| crystal | symmetry | case | functional | remark | top optical phonon [cm⁻¹] | experimental value |
|---|---|---|---|---|---|---|
| zinc-blende ZnSe | F-43m | - | DFT-PBEsol | without LO-TO splitting | 211 | highest zone-centre phonon = 205 cm⁻¹ (zinc blende, powder, 300 K, Raman scattering) |
| monoclinic MoInO4 | C2/m | - | r2SCAN+rVV10 | without LO-TO splitting | 822 | - |
| orthorhombic Sn2CuAu | Pnnm | - | MACE-MPA-0 (machine-learned potential) | without LO-TO splitting | 189 | - |
| cubic Mg3NF3 | Pm-3m | -1.2% biaxial strain in the (111) plane | DFT-PBEsol | without LO-TO splitting | 604 | - |
| alpha-Sn | Fd-3m | -1.5% biaxial strain in the (001) plane | DFT-PBEsol | without LO-TO splitting | 187 | Sn (diamond cubic (alpha-Sn), Fd-3m): highest zone-centre phonon = 198 cm⁻¹ (film, 300 K, Raman spectroscopy) |
| orthorhombic BiTl2CsF6 | Pmmm | - | DFT-HSE06 | without LO-TO splitting | 372 | - |
| rock-salt ScAs | Fm-3m | at 5 GPa | DFT-PBE | without LO-TO splitting | 259 | - |
| tetragonal Nb4CN3 | P4/mmm | - | PET-OMAD-S (machine-learned potential) | without LO-TO splitting | 643 | - |
| 4H-Au | P63/mmc | - | DFT-PBEsol | without LO-TO splitting | 149 | - |
| monoclinic Sn2Li3Cl7 | Cm | - | DFT-PBEsol | without LO-TO splitting | 359 | - |
| anti-Ruddlesden-Popper Sr4P2O | I4/mmm | - | DFT-r2SCAN | without LO-TO splitting | 379 | - |
| rhombohedral ordered Mg0.5Cd0.5Se | R3m | - | DFT-PBEsol | without LO-TO splitting | 278 | - |
| tetragonal ZnP2 | - | - | DFT-r2SCAN | without LO-TO splitting | 481 | - |
| tetragonal Al4Sr | I4/mmm | on the lattice of SrGa4 | MACE-MPA-0 (machine-learned potential) | without LO-TO splitting | 368 | - |
| tetragonal MoSiAs | P4/nmm | - | PET-OMAD-S (machine-learned potential) | without LO-TO splitting | 445 | - |
| monoclinic AlPO4 | Cc | - | r2SCAN+rVV10 | without LO-TO splitting | 1226 | - |
| tetragonal AgBaTeF | P4/nmm | - | PET-OMAD-S (machine-learned potential) | without LO-TO splitting | 226 | - |
| triclinic LuRb3Ge3O9 | P1 | - | DFT-r2SCAN | without LO-TO splitting | 832 | - |
| trigonal WZrN | P3m1 | - | DFT-PBEsol | without LO-TO splitting | 561 | - |
| cubic Sn2K2O3 | - | - | r2SCAN+rVV10 | without LO-TO splitting | 661 | - |
| tetragonal ordered Hf0.5Zr0.5N | P4/mmm | - | DFT-r2SCAN | without LO-TO splitting | 509 | - |
| BaFCl | F-43m | on the lattice of SrFCl | PET-OMAD-S (machine-learned potential) | without LO-TO splitting | 265 | - |
| TiVSi2 | P4/mmm | - | DFT (LDA) | without LO-TO splitting | 452 | - |
| rock-salt ZrN | Fm-3m | - | SevenNet-l3i5 (machine-learned potential) | without LO-TO splitting | 452 | - |
| tetragonal TaW7 | P-4m2 | - | DFT-r2SCAN | without LO-TO splitting | 259 | - |
| Hg2STe | R3m | - | DFT-PBEsol | without LO-TO splitting | 239 | - |
| double perovskite YNaCs2Cl6 | - | - | DFT-PBEsol | without LO-TO splitting | 285 | highest zone-centre phonon = 285 cm⁻¹ (Raman spectroscopy) |
| K3(CO3)F | R-3c | - | DFT-r2SCAN | without LO-TO splitting | 1412 | - |
| B1 MgSe | - | - | DFT-PBE | without LO-TO splitting | 174 | - |
| cubic Al2Sr | Fd-3m | on the lattice of LaAl2 | DFT-PBE | without LO-TO splitting | 316 | - |
| tetragonal Hg2Pt | P4/mmm | - | DFT-PBEsol | without LO-TO splitting | 167 | - |
| TeO2 | P21/c | - | r2SCAN+rVV10 | without LO-TO splitting | 765 | TeO2 (alpha-TeO2 tetragonal, P41212): highest zone-centre phonon = 784 cm⁻¹ (single crystal, polarized Raman) |